Mg2GaSbN4 (space group Pmn2_1, No. 31), Mg-on-Ga antisite (Mg_{Ga}), reservoirs: phases into which the host would decompose
functional: r2SCAN with HSE06 band edges
remark: further charges may be stable
formation energy with Fermi level in mid gap: 0.83 eV

La3AuAl3 (space group C2/m, No. 12), neutral La vacancy defect (Vac_{La}) (next to 5 Al, 4 Au and 2 La), 42 atoms per supercell, pure elements as reference
functional: DFT-HSE06
remark: doubtful: it includes the strain energy of another functional's geometry
formation energy: 2.46 eV

UOs3 (space group Pm-3m, No. 221), Mössbauer hyperfine parameters of 189Os
functional: DFT-r2SCAN
isomer shift against a source of ¹⁸⁹Ir (Os): -1.05 mm/s

TbPO4 (space group P21/c)
functional: DFT-r2SCAN
hole mass (along b): 2.4 m_e
hole mass (at 8° from c): 7.5 m_e
hole mass (at 8° from the normal to the bc plane): 13 m_e

R-3m Sb(0001)/P2_1/c Bi2O3(010)
functional: r2SCAN+rVV10 with HSE06 band edges
remark: this method failed a lab check: a barrier's change between two metals on one substrate
electron barrier: 0.620 eV
hole barrier: 2.44 eV

Na6Au2Ga (space group R-3m, No. 166)
functional: DFT-r2SCAN
permittivity at 633 nm (ε1): -5.6
permittivity at 633 nm (ε2): 6.8

BiRhS2 (space group P3m1, No. 156)
functional: r2SCAN+rVV10
volume: 20.9 Å³/atom

C3H14F5N (space group P-1, No. 2)
functional: r2SCAN+rVV10
distance to the next valence band: 0.00 eV

Ni2MnAl (space group Fm-3m), (111) surface, ending in half a plane of Mn over Ni
functional: DFT-r2SCAN
work function: 3.90 eV

GeS (germanium monosulfide) (space group P2_1/m, No. 11)
functional: TASK
theoretical widest gap near the Fermi level: 0.908 eV
theoretical gap between filled and empty levels: 0.908 eV
expt.: GeS (orthorhombic layered alpha-GeS, Pnma): band gap 1.56 eV (300 K, optical absorption)

MnNbO3 (space group P-1, No. 2)
functional: DFT-HSE06
electronic permittivity: 5.58
refractive index: 2.36
birefringence: 0.412
reflectance below the gap: 0.164
electronic polarisability: 8.48 Å³ per formula unit

Ti4Mn3Pt (space group Pmmm, No. 47)
functional: DFT-r2SCAN
resistivity times mean free path along worst axis: 21.4 ×10⁻¹⁶ Ω m²
spin polarisation of current: -16 %

RbSrAs (space group P4/nmm, No. 129)
functional: r2SCAN+rVV10
electron effective mass: 0.26 m_e

SnReF6 (space group Fm-3m, No. 225)
functional: DFT-r2SCAN
field gradient Vzz (Sn): 0.00 ×10²¹ V/m²
field gradient Vzz (F): 13.4 ×10²¹ V/m²
field gradient's asymmetry (F): 0.00

HfCo4Ge2 (space group P4_2/mnm, No. 136)
functional: DFT-r2SCAN
sizes of spin moments (with spin-orbit coupling, Co): 1.66 μB
net spin moment (with spin-orbit coupling): 6.27 μB per formula unit

SrZn2O3 (space group Immm, No. 71)
functional: HSE06 with spin-orbit coupling where it matters, at 300 K
density-of-states mass of the electrons in HSE06: 0.31 mₑ

BaMg5Ga2 (space group Immm, No. 71), neutral Ba vacancy defect (Vac_{Ba}), periodic cell with 32 atoms
functional: DFT (LDA)
density of states within about 0.4 eV of the Fermi level: 0.444 states/eV per atom

Ba6GaSi2 (space group Immm, No. 71)
functional: DFT-r2SCAN
states at the Fermi level per eV per atom of its element (Ba 5d): 0.17
states at the Fermi level per eV per atom of its element (Ga 4s): 0.006
states at the Fermi level per eV per atom of its element (Ga 4p): 0.63
states at the Fermi level per eV per atom of its element (Si 3p): 0.19

Be2VBO6 (space group C2, No. 5)
functional: GW (G0W0@r2SCAN)
theoretical band gap: 4.70 eV

ThSc3Ru4 (space group R-3m, No. 166)
functional: DFT-r2SCAN
permittivity at 633 nm (ε1): 1.8
permittivity at 633 nm (ε2): 18

P3_221 SiO2(10-10) grown on Pcca BiGaO3(010)
functional: r2SCAN+rVV10
shortest distance across: 1.61 Å

Hf3Zr7 (space group Immm, No. 71)
functional: DFT-r2SCAN
states at the Fermi level: 1.07 per eV per atom

V3N2 (space group R-3c, No. 167)
functional: r2SCAN+rVV10
bulk modulus: 305 GPa

Pt2SnSb3(010) slab (space group P2_1, No. 4)
functional: DFT-r2SCAN
surface energy: 0.81 J/m2

Ag7Ge (space group Fm-3m)
functional: GFN1-xTB (tight binding)
shear modulus (Hill average): 18.25 GPa
Young's modulus (Hill average): 51.82 GPa
elastic constant C11: 122.5 GPa
elastic constant C12: 100.4 GPa
elastic constant C44: 25.55 GPa
Poisson's ratio (Hill average): 0.420

La2Ag6Al3 (space group P-62m)
functional: DFT-r2SCAN
theoretical band gap: 0.00 eV

Li2SrSnTe2Se2 (space group Fmm2, No. 42)
functional: DD-PBE0
theoretical band gap: 2.09 eV

LaNbO4 (space group I41/a), (001) surface, ending in 2 O over LaNb
functional: DFT-r2SCAN
filled surface states above valence top: 0.18 eV
tensile surface stress averaged over directions: 1.6 N/m

V2O5 (vanadia) (space group Cc, No. 9)
functional: DFT-r2SCAN
electron effective mass: 1.50 m_e

interstitial F at the In0.5Ga0.5P/GaAs(001) interface, 1.56×10¹⁴ cm⁻²
functional: DFT-HSE06
segregation energy (from the interior of GaAs): -0.25 eV
segregation energy (from the interior of In0.5Ga0.5P): -0.27 eV
partition energy (inside In0.5Ga0.5P less inside GaAs): 0.02 eV

Na3Bi3PaSe8 (space group R-3m)
functional: r2SCAN+rVV10
energy above hull: 20 meV/atom
cohesive energy: 3.63 eV/atom
density: 6.13 g/cm³
formation energy with spin-orbit coupling: -0.934 eV/atom

LaCuS2 (space group P2_1/c, No. 14)
functional: DFT-r2SCAN
rms displacement along one axis at 298 K (La): 0.083 Å
rms displacement along one axis at 298 K (Cu): 0.133 Å
rms displacement along one axis at 298 K (S): 0.088 Å